Calculated properties

| Formula | Symmetry | Case | Method | Remark | Result | experiment |
|---|---|---|---|---|---|---|
| KV$_{3}$O$_{6}$(SeO$_{3}$)(TeO$_{3}$) | P6$_{3}$, hexagonal | - | r²SCAN | - | electronic part of the relative permittivity (ε$_{el}$) 4.39; lowest zone-centre optical mode frequency 46 cm^-1; top of the phonon spectrum at Γ with the LO–TO correction applied 975 cm^-1; mean wavenumber of the polar vibrational modes 126 cm^-1 | - |
| Bi2WO6 | Fmm2 | - | r²SCAN+D4 | - | formation energy per atom -1.88 eV per atom | Bi2WO6 (Pca21): formation enthalpy -1441 kJ/mol (oxide-melt solution calorimetry) |
| NaInO$_{2}$ (sodium indate) | R-3m, rhombohedral | - | PBEsol | doubtful | orientationally averaged effective hole mass (harmonic average) 1.442 m0 | - |
| ZrTiO4 | P2/c | - | r²SCAN+rVV10 | - | net spin moment 0.00 Bohr magnetons per atom | - |
| ScZn$_{2}$Ga$_{3}$ | P4mm, tetragonal | - | r²SCAN | - | formation energy per atom -0.31 eV per atom | - |
| NdRhSb | P-62m, hexagonal | - | r²SCAN | - | ρ$_{calc}$ 9.15 g/cm³; decomposition energy (negative if stable) 67 meV per atom; N(E$_{F}$) 0.52 per eV per atom | - |
| BaLuCuSe$_{3}$ | Cmcm, orthorhombic | - | PBE | - | effective electron mass m$_{n}$* in the direction of lowest mass 0.318 m0; largest principal value of the conduction-band effective mass tensor 0.925 m0; conduction-band density of states effective mass 0.64 m0; vertical energy gap from the conduction band edge to the next band up 0.81 eV; hole effective mass in the lightest direction 0.368 m0; largest principal effective mass of holes 1.494 m0 | - |
| B3PAsSb | Imm2 | - | PET-OMAD-S (machine-learned potential) | without LO-TO splitting | maximum zone-center phonon frequency (no LO-TO splitting) 711 cm^-1 | - |
| NaIn$_{2}$ | P6$_{3}$/mmc, hexagonal | - | PBEsol | - | bulk resistivity × MFP, basal plane 22.68 10⁻¹⁶ Ω m²; product of resistivity and electron mean free path along the c direction 8.679 10⁻¹⁶ Ω m²; VRH Poisson's ratio 0.317; longitudinal sound speed in the polycrystalline material 2.838 km/s; transverse sound velocity v$_{t}$ of the polycrystalline aggregate 1.468 km/s; Debye temperature (elastic) 165.6 K | - |
| Li$_{2}$VSbO$_{6}$ | R3, rhombohedral | - | r²SCAN+rVV10 | - | ρ$_{calc}$ 4.90 g/cm³; decomposition energy (negative if stable) 74 meV per atom; E$_{coh}$ 4.96 eV per atom | - |
| hcp yttrium | P6$_{3}$/mmc, hexagonal | - | r²SCAN | doubtful | mean Fermi velocity ⟨v$_{F}$⟩ 2.826 10⁵ m/s | - |
| RhSi | Pm-3m | wavelength: 633, thickness: 10 | PBEsol, for the best-conducting or the mean polarisation | - | lowest plasmon energy (best-conducting or mean polarization) 20.77 eV | - |
| Cu$_{2}$Sb (dicopper antimonide) | I4/mmm, tetragonal | - | phonons alone in PBEsol, at 300 K | - | electron MFP at 300 K 9.0 nm | - |
| Ti2VC2 | C2/m | - | r²SCAN | - | ρ$_{calc}$ 4.96 g/cm³; E$_{coh}$ 6.66 eV per atom; N(E$_{F}$) 0.361 per eV per atom | - |
| cubic aluminum arsenide | - | at a pressure of 2 GPa | GW (G₀W₀@PBE) | - | calculated E$_{g}$ (direct) 3.185 eV | AlAs (zincblende, F-43m) at ambient pressure: smallest direct gap 3.14 eV (300 K, transmission) |
| Y$_{5}$Ru$_{2}$ | C2/c, monoclinic | - | r²SCAN+rVV10 | - | volume 25.7 Å³/atom | - |